First-principles data

Within r²SCAN, AgCr2S4 in Fd-3m, cubic is found to have a net moment of 0.73 μB/atom.
Within r²SCAN, Sc5Ru in C2/m, monoclinic (remark: metallic, and in good metals electrons carry most of the heat) is found to have a bulk over shear modulus of 1.75, a longitudinal sound speed of 5.40 km/s, a transverse sound speed of 3.08 km/s, a mean sound speed of 3.42 km/s, a Debye temperature of 362 K and a minimum lattice thermal conductivity of 0.81 W/(m K).
Within r²SCAN, C14 ScRu2 is found to have a density of 8.48 g/cm³, a cohesive energy of 5.94 eV/atom and a states at Fermi level of 1.012 per eV per atom.
AlMo3O6 in P-1, triclinic was studied in r²SCAN, where its calculated band gap equals 0.97 eV.
Within r2SCAN+rVV10, the (100) surface of GaAl3Sb4 in P-43m (ending in half a plane of GaAl over 2 Sb, from the bulk band edges) is found to have a surface electron affinity of 4.07 eV.
Within optB88-vdW, Al2Ga2AsSb3 in Pmm2, orthorhombic is found to have an energy of mixing from Ga4AsSb3 and Al4AsSb3 in the Pmm2 structure of 4.888 meV/atom.
Li2Ta2SeTe3 in P3m1, trigonal was studied in TASK (remark: doubtful), where its hole mass (harmonic mean over directions) equals 0.413 m_e.
Within r²SCAN, CdGa4As4Se in R3m is found to have an energy above hull of 24 meV/atom, a cohesive energy of 3.14 eV/atom and a density of 5.37 g/cm³.
Within r2SCAN+D3(BJ), a free-standing 2D crystal of TiSTe in R-3m, rhombohedral (layer number N = 1) is found to have a cleavage energy of 0.39 J/m2.
VS2 in R-3m, rhombohedral was studied in r2SCAN+rVV10, where its wavelength (dip in reflectance) equals 400 nm and its reflectance (dip in reflectance) equals 26 %.
Within HSE06, HgCdSe2 in I-42d is found to have a volume of 29.3 Å³/atom.
Cu2GeS3 in Imm2, orthorhombic (uniaxial strain ∥ [001]: +2.4%, transverse dimensions constant) was studied in GGA-PBEsol, where its lowest optical phonon at the zone centre (negative if imaginary) equals 70.91 cm⁻¹.
Within r²SCAN, NaLi3Ti2O6 in C2/m, monoclinic is found to have a distance to the next valence band of 0.00 eV.
As measured, As2S3 (amorphous) has a shear modulus of 6 GPa and a Young's modulus of 16.3 GPa. Within r2SCAN+rVV10, As2S3 in Pmn21 is found to have a shear modulus of 8 GPa and a Young's modulus of 20 GPa.
SrCaZn2Te2O10 in C2, monoclinic was studied in G0W0+BSE, where its refractive index at 589 nm with excitons equals 1.828.
La6PdZn5 in Cmmm, orthorhombic was studied in r²SCAN, where its field gradient Vzz (Pd) equals -2.19 ×10²¹ V/m², its field gradient's asymmetry (Pd) equals 0.49, its quadrupole coupling size (Pd) equals 34.9 MHz and its highest NQR line (Pd) equals 10.0 MHz.
Within GGA-PBEsol, Al4ZrHfO10 in Amm2, orthorhombic (remark: doubtful) is found to have a mean electron mass of 4.20 m_e.
NaAgBaFeV2O8 in P3m1 (-1% biaxial strain in the (0001) plane) was studied in GGA-PBEsol, where its volume equals 12.5 Å³/atom.
Within r2SCAN+rVV10, K2AgTaS4 in Fddd, orthorhombic (remark: has imaginary modes; without LO-TO splitting) is found to have a top optical phonon of 436 cm-1.
K3PuP2S8 in P21/c, monoclinic was studied in r2SCAN+rVV10, where its energy of formation equals -1.20 eV/atom.
Experimentally, LaSn3 (Pm-3m) has a bulk modulus of 51.5 GPa (295 K, from elastic constants of the neutron phonon dispersion). Within LDA, LaSn3 in R-3m, rhombohedral is found to have a bulk modulus of 65 GPa.
Within r2SCAN+rVV10 with HSE06 band edges, a Cr dopant on an In site in ordered InAs0.5P0.5 in P-4m2, tetragonal is found to have a zero phonon line (electron capture at charge +1) of 0.66 eV, a relaxation energy (electron capture at charge +1) of 0.22 eV, a mean phonon energy (electron capture at charge +1) of 28 meV, a lower bound on the Huang Rhys factor (electron capture at charge +1) of 8.1, a classical barrier to nonradiative capture (electron capture at charge +1) of 0.21 eV and an emission peak if radiative (electron capture at charge +1) of 0.44 eV.
NbCo3In2 in P4/mmm was studied in r²SCAN, where its volume equals 15.1 Å³/atom.
Within r²SCAN, Pd4Ag2Au3 in C2/m, monoclinic is found to have a field gradient Vzz (Ag) of -1.35 ×10²¹ V/m² and a field gradient's asymmetry (Ag) of 0.36.
hexagonal Mn2P was studied in r²SCAN, where its shear modulus equals 87 GPa and its Young's modulus equals 207 GPa.
Within r²SCAN, Ta4CoGe in P4/mcc is found to have a mean Bader basin volume (Ta) of 16.3 Å³, a mean Bader basin volume (Co) of 14.1 Å³ and a mean Bader basin volume (Ge) of 17.6 Å³.
Mg2V2O7 in P-1, triclinic (uniaxial strain ∥ [010]: +1%, transverse dimensions constant) was studied in GGA-PBEsol (remark: doubtful), where its mean electron mass equals 4.79 m_e.
Within r²SCAN, CaGd2O4 in Fd-3m is found to have a log moment slope with log volume of 0.02 and a hydrostatic bulk modulus of 114 GPa.
Within r2SCAN+rVV10, the (0 0 1) surface of ordered Mg0.6Hg0.4Se in I-4m2, tetragonal is found to have a surface energy of 0.27 J/m2.
Within r²SCAN, Sr4Pd2In3 in C2/m, monoclinic is found to have a nearest neighbours (Pd–In) of 2.81 Å and a nearest neighbours (Sr–Pd) of 3.07 Å.
Within HSEsol, HgTlBiSnBr4 in Cm, monoclinic is found to have a calculated smallest direct gap of 1.345 eV.
Within GGA-PBEsol, a neutral Ir-on-Zn antisite (next to 4 Au, 2 Ir and 6 Zn) in IrAu2Zn5 in C2/m, monoclinic (32-atom supercell) is found to have a density of states within about 0.4 eV of the Fermi level of 0.334 states/eV per atom.